{"compound": "hexagonal silicon dioxide", "space_group": "P6₃22", "method": "DFT-r2SCAN", "cell volume per atom [Å³/atom]": 15.7, "experiment": "SiO2 (P3221): volume = 12.54 Å³/atom (diffraction)"}
{"compound": "monoclinic gallium sulfide (Ga₃S₄)", "space_group": "C2/m", "method": "DFT-PBEsol", "density of states within about 0.2 eV of the Fermi energy [states/eV per atom]": 0.185, "Voigt–Reuss–Hill shear modulus [GPa]": 27.78, "Young's modulus E in the Hill approximation [GPa]": 73.12, "Voigt-Reuss-Hill Poisson ratio ν_VRH": 0.316, "longitudinal wave speed c_L in a polycrystal [km/s]": 4.850, "polycrystalline transverse sound velocity [km/s]": 2.515}